Calculated properties

Q: What does vdW-DF-cx give for Hf5Te4 [I4/m]?
A: The density of states within about 0.4 eV of the Fermi level is 0.579 states/eV per atom.

Q: What does DFT (r2SCAN) give for LaYRh4Si4 [Cmmm]?
A: The density of states within about 0.4 eV of the Fermi level is 0.447 states/eV per atom.

Q: What does DFT-PBEsol give for CaCl2 [Fm-3m]?
A: The static dielectric constant is 9.8.
Experiment gives CaCl2 (deformed rutile, Pnnm) a static permittivity of 10.5.

Task: estimate the DFT (r2SCAN) result for CaLaSn2 [Amm2].
Answer: surface energy of the lowest termination of the easiest face 0.68 J/m² and work function of the lowest termination of the easiest face 3.59 eV

Q: What does DFT (r2SCAN) give for ordered NiGe0.25Si0.75 [Pm]?
A: The nearest neighbours (Ni–Si) is 2.26 Å and the nearest neighbours (Ni–Ge) is 2.32 Å.

Q: What does DFT (r2SCAN) give for the perovskite lanthanum rhodate (010) surface (outermost layer a half-occupied layer of Rh, subsurface O, from the bulk band edges)?
A: The surface electron affinity is 4.97 eV.

Task: estimate the DFT (r2SCAN) result for LaAu2Sn2 [I4/mmm].
Answer: states at Fermi level with spin-orbit coupling 0.28 per eV per atom

Q: What does rVV10 give for gamma-germanium telluride (remark: doubtful: a label or description may not fit the structure that was computed)?
A: The volume is 29.1 Å³ per atom.
In the lab, GeTe (Fm-3m) shows a volume of 27.27 Å³/atom (diffraction).

Task: estimate the r2SCAN+U result for Sr2CoO2Cl2 [I4/mmm] (evaluated at temperature T = 600 K).
Answer: lattice thermal conductivity within one 100 nm grain (a) 2.3 W/(m K), lattice thermal conductivity within one 100 nm grain (b) 2.3 W/(m K) and lattice thermal conductivity within one 100 nm grain (c) 0.55 W/(m K)

Task: estimate the r2SCAN+U result for LuCoO3 [P63cm] (remark: the magnetic order is undecided).
Answer: magnetic moment 0.00 μB per atom

Q: What does DFT (r2SCAN) give for MnGeOS [P4/nmm]?
A: The mean Bader basin volume (Mn) is 10.1 Å³, the mean Bader basin volume (Ge) is 18.7 Å³, the mean Bader basin volume (O) is 13.1 Å³ and the mean Bader basin volume (S) is 23.6 Å³.

Q: What does DFT-PBEsol give for NdNi4Cu [Cmmm] ((001) in-plane biaxial strain of -0.75%) (remark: doubtful: the run may have ended in a false, metastable or unconverged electronic or spin state)?
A: The magnetic moment is 0.41 μB per atom.

Task: estimate the r2SCAN+rVV10 result for CsLiPuS3 [P2_1/m].
Answer: mean Bader charge (Cs) 0.82 e, mean Bader charge (Li) 0.87 e, mean Bader charge (Pu) 1.96 e and mean Bader charge (S) -1.22 e

Task: estimate the DFT (r2SCAN) result for Mg2HfO4 [Imma] (remark: without LO-TO splitting).
Answer: highest zone-center phonon 686 cm⁻¹

Task: estimate the DFT (r2SCAN) result for SrAgSi3 [I4mm].
Answer: resistivity times mean free path along worst axis 54.1 ×10⁻¹⁶ Ω m²

Q: What does DFT (r2SCAN) give for Ba2NiCuIn6 [R-3m]?
A: The states at the Fermi level is 0.38 per eV per atom.

Q: What does HISS give for Au5Zn3 [P4/mmm]?
A: The computed band gap is 0.00 eV.

Task: estimate the DFT (r2SCAN) result for TlTeS [P1] ((001) in-plane biaxial strain of +1.5%) (remark: without LO-TO splitting).
Answer: highest zone-center phonon 332 cm⁻¹

Task: estimate the DFT (r2SCAN) result for CaMg2(PO4)2 [P-3] (at 600 K).
Answer: isochoric heat capacity 2.68 MJ/(m³ K)

Task: estimate the r2SCAN and r2SCAN+rVV10 result for AgInSnTe4 [I-4] (remark: signs depend on the cell's orientation).
Answer: ions' part of the Pockels coefficient (r41) -1.58 pm/V, ions' part of the Pockels coefficient (r63) -0.84 pm/V, ions' part of the Pockels coefficient (r51) 1.74 pm/V and ions' part of the Pockels coefficient (r13) 0.30 pm/V

Q: What does DFT (r2SCAN) give for V6NiSb [Pm-3]?
A: The reflectance (450 nm) is 58 %, the reflectance (550 nm) is 63 %, the reflectance (633 nm) is 69 % and the reflectance (650 nm) is 69 %.

Task: estimate the r2SCAN+rVV10 shifted to the HSE06 gap result for C26H30N4S4 [P-1].
Answer: refractive index at long wavelengths 1.93, electronic permittivity 3.74, refractive index at 589 nm 2.14, birefringence at long wavelengths 0.565, birefringence at 589 nm 0.958 and onset of direct absorption at 1 per μm 2.61 eV

Q: What does r2SCAN+rVV10 with HSE06 band edges give for Al_Zr in Cu2ZrTe3 [C2/m] (growth conditions most conducive to defect formation)?
A: The formation energy with Fermi level in mid gap is 0.48 eV.

Q: What does r2SCAN+U give for Li3Ni4FeO8 [P-1]?
A: The magnetisation is 0.41 T.

Task: estimate the r2SCAN+U result for Mg2FeO3 [Cm].
Answer: log moment slope with log volume 0.03 and hydrostatic bulk modulus 170 GPa

Q: What does DFT (r2SCAN) give for ThCuIn [F-43m]?
A: The plasma frequency is 1.31 eV, the rms Fermi velocity is 4.16 ×10⁵ m/s and the resistivity times mean free path is 126 ×10⁻¹⁶ Ω m².

Task: estimate the DFT (r2SCAN) result for Mg2HfIn4 [Cmmm].
Answer: colour CIELAB (L*) 81, colour CIELAB (a*) 2, colour CIELAB (b*) 0.00 and colour CIELAB (C*) 2

Task: estimate the DFT (r2SCAN) result for Sc2Fe [I4/mmm].
Answer: states at the Fermi level 0.28 per eV per atom

Q: What does DFT (r2SCAN) give for Hf6RuBi2 [P-62m]?
A: The permittivity at 633 nm (ε1) is 2.7 and the permittivity at 633 nm (ε2) is 22.

Q: What does DFT (r2SCAN) give for SrNbO3 [Pnma] (remark: may be too low, without LO-TO splitting)?
A: The highest phonon frequency is 727 cm-1.

Task: estimate the DFT (r2SCAN) result for SrAgGa3 [I-4m2].
Answer: reflectance (450 nm) 60 %, reflectance (550 nm) 58 %, reflectance (633 nm) 50 % and reflectance (650 nm) 49 %

Q: What does r2SCAN+U+rVV10 give for Zn2MnCl6 [C2/c]?
A: The formation energy is -1.43 eV per atom.